DFT results

DFT (r2SCAN) gives MnAs₈Te (space group Pc, monoclinic) an E_f of -0.1 eV atom⁻¹.
r2SCAN+rVV10 gives SiICl (space group C2/m, monoclinic) an atomic volume of 33 Å³/atom.
r2SCAN+rVV10 gives Li₂ZnAl (space group F4̄3m, cubic) a width of the transparency window above the lowest plasmon of 0.20 eV, a width of the photon-energy interval showing hyperbolic behaviour of 0.00 eV, a C* (CIE L*C*h) of 46, a CIE L* of 57, an a* of 35 and a color coordinate b* of -29.
r2SCAN+U predicts that MgWMoO₇ (space group R3, rhombohedral) has an E_f of -2.3 eV atom⁻¹.
r2SCAN+rVV10 predicts that LuIn5P6S24 (space group P-4) (no spin) has a computed bandgap energy of 2.4 eV.
DFT (r2SCAN) gives KNi₂S₂ (space group I4/mmm, tetragonal) (remark: the magnetic order is undecided) a maximum on-site magnetic moment of 1.10 μB, a saturation magnetisation μ_0M_s of 0.36 T, an absolute spin polarisation at the Fermi level of 39 % and a FM stabilisation energy against the most favourable competing order of 1 meV per magnetic atom.
DFT (r2SCAN) predicts that ThRhP (space group P6̄m2, hexagonal) has a density ρ of 10.27 g/cm³, an atomization energy per atom of 6.37 eV atom⁻¹ and a density of states at the Fermi level of 0.309 per eV per atom.
DFT (r2SCAN) gives CoNi₂Si₆ (space group Immm, orthorhombic) a N(E) within ~0.4 eV of EF of 0.139 states/eV per atom.
GFN1-xTB (tight binding) gives h-BN a lowest q = 0 optical phonon frequency ν_opt (minus sign if imaginary) of 18.32 cm-1.
revPBE predicts that In₂AlN₃ (space group P3̄m1, trigonal) (-1.2% uniaxial strain along [0001]) has a directionally averaged hole effective mass (harmonic mean) of 0.689 m_e.
DFT (r2SCAN) gives YNi2BP2 (space group I4/mmm) a density ρ of 5.58 g/cm³, a formation energy with respect to competing phases of 224 meV atom⁻¹, an atomization energy per atom of 5.13 eV atom⁻¹ and a density of states at the Fermi level of 0.21 per eV per atom.
PBEsol on HSE06 bands + SOC predicts that B3 ZnO (at 6 GPa) has an electron mobility (directional average, 300 K) of 257.7 cm2/V·s. As measured, ZnO (zincite, P63mc) at ambient pressure has an electron mobility of 200 cm²/(V s) (lattice mobility).
PET-OMAD-S (machine-learned potential) predicts that fluorite CdF₂ (+2.4% biaxial strain in the (001) plane, other dimensions held) has a strain-induced change in total energy of 11.15 meV atom⁻¹ and an average in-plane stress (σxx + σyy)/2 (tensile > 0) of 5.431 GPa.
optB88-vdW gives rock-salt SrS (space group Fm3̄m, cubic) (+1.2% uniaxial strain along [111]) an electron band mass of 0.45 m_e.
r2SCAN+rVV10 gives Mg₄As₂Te (space group R3̄m, rhombohedral) a magnetic moment of 0.0 μB/atom.
r2SCAN+D4 gives NBrCl₄ (space group R3m, rhombohedral) a density ρ of 2.51 g/cm³ and a formation energy with respect to competing phases of 341 meV atom⁻¹.
HSE06+D3 predicts that chalcopyrite CuAlSe₂ has a computed bandgap energy of 2.5 eV. Experiment gives it a band gap of 2.65 eV.
DFT (r2SCAN) predicts that tetragonal ZrOS (space group P4/nmm) (temperature: 300, carriers: holes, doping: 19) has an AMSET hole mobility along the second-best axis at 300 K of 119 cm2/V·s, an AMSET electrical conductivity at 300 K for a hole concentration of 10¹⁹ cm⁻³ of 134 S/cm, a deformation potential constant for holes of 3.1 eV, an ε∞ (AMSET input) of 9.2, a static relative permittivity supplied to AMSET of 21.8 and an effective polar optical phonon energy of 54 meV.
r2SCAN+U gives NiMo₂O₇ (space group P6₃/mmc, hexagonal) a density ρ of 2.96 g/cm³ and a formation energy with respect to competing phases of 36 meV atom⁻¹.
DFT (r2SCAN) gives Hf₂Ni (space group I4/mcm, tetragonal) a rigidity modulus of 24 GPa and a Young's modulus of elasticity of 67 GPa.
DFT-PBE gives KRhHg3 (space group Pm-3m) a density ρ of 8.19 g/cm³, a formation energy with respect to competing phases of 21 meV atom⁻¹, an atomization energy per atom of 1.60 eV atom⁻¹ and a density of states at the Fermi level of 0.29 per eV per atom.
PET-OMAD-S (machine-learned potential) predicts that CuAl₂ (space group Cmcm, orthorhombic) (remark: without LO-TO splitting) has a highest optical phonon frequency at Γ of 345 cm-1.
DFT (r2SCAN) gives KInSe₂ (space group I4̄2d, tetragonal) a magnetic moment of 0.0 μB/atom.
hybrid DFT (HSE06) gives RhTaO₄ (space group I4₁md, tetragonal) a computed bandgap energy of 2.7 eV.
DFT-PBEsol gives Li₂Mo₃Ir₁₅ (space group R3̄m, rhombohedral) a magnetic moment of 0.0 μB/atom.
r2SCAN+rVV10 gives Ba2CaLaSb3 (space group Pnma) a density ρ of 5.03 g/cm³, a formation energy with respect to competing phases of 68 meV atom⁻¹ and an atomization energy per atom of 4.06 eV atom⁻¹.
DFT-PBEsol predicts that VN (space group P-62m) (on the lattice of TaN) has a resistivity ρ at 300 K of 48 μΩ·cm. Experimentally, unstrained VN (fcc, Fm-3m) has a resistivity of 85 μΩ cm.
DFT (LDA) gives ordered Ga₀.₅Al₀.₅P (space group Pmc2₁, orthorhombic) a directionally averaged hole effective mass (harmonic mean) of 0.345 m_e.
DFT (r2SCAN) gives LiTlO₂ (space group I4₁/amd, tetragonal) an ε_inf of 5.95, a lowest optic-mode frequency ω_opt,min of 38 cm-1, a frequency of the highest optical mode at the Γ point (LO–TO splitting included) of 548 cm-1 and a frequency of Li vibrating in phase with its periodic images of 241 cm-1.
r2SCAN+rVV10 gives Fr₂GeF₆ (space group Fm3̄m, cubic) an atomic volume of 21 Å³/atom.
DFT (r2SCAN) gives YMnC (space group P42/nnm) a maximum on-site magnetic moment of 2.89 μB, a saturation magnetisation μ_0M_s of 0.00 T, an absolute spin polarisation at the Fermi level of 0.0 % and a FM stabilisation energy against the most favourable competing order of -111 meV per magnetic atom.
DFT (r2SCAN) gives CeFe₂Rh₁₃ (space group R3̄m, rhombohedral) a density ρ of 11.52 g/cm³, a formation energy with respect to competing phases of 75 meV atom⁻¹, an atomization energy per atom of 5.40 eV atom⁻¹ and a density of states at the Fermi level of 0.86 per eV per atom.